DFT results

| Compound | Symmetry | lab value | Theory | Slope of ω(P) for the highest-energy phonon [cm-1/GPa] | Grueneisen coefficient of the highest-lying vibrational mode | min. Grüneisen γ (modes ≥ 50 cm-1) | Incompressibility [GPa] |
|---|---|---|---|---|---|---|---|
| orthorhombic ZrCuSi | Pnma | - | r2SCAN | 4.1 | 1.68 | 1.3 | 155 |
| orthorhombic CdZn3O4 | Pmn21 | - | r2SCAN | 5.3 | 1.34 | -2.5 | 138 |
| cubic caesium hexafluoromanganate(IV) | Fm-3m | - | r2SCAN+U | 3.4 | 0.10 | 0.1 | 19 |
| olivine ferric orthophosphate | Pnma | FePO4 (P3121): bulk modulus = 24.2 GPa (high-pressure neutron powder diffraction) | r2SCAN+U | 4.7 | 0.23 | -0.26 | 60 |
| tetragonal La9Ru4In5 | I4/mmm | - | r2SCAN | 1.7 | 0.52 | 0.2 | 54 |
| hexagonal disodium diselenide | P63/mmc | - | r2SCAN+rVV10 | 2.9 | 0.31 | 0.27 | 26 |
| Sr4HfO6 | R-3c | - | r2SCAN | 5.0 | 0.76 | 0.6 | 95 |
| SiN2 | Pa-3 | bulk modulus = 354 GPa | r2SCAN | 3.1 | 1.08 | 0.71 | 351 |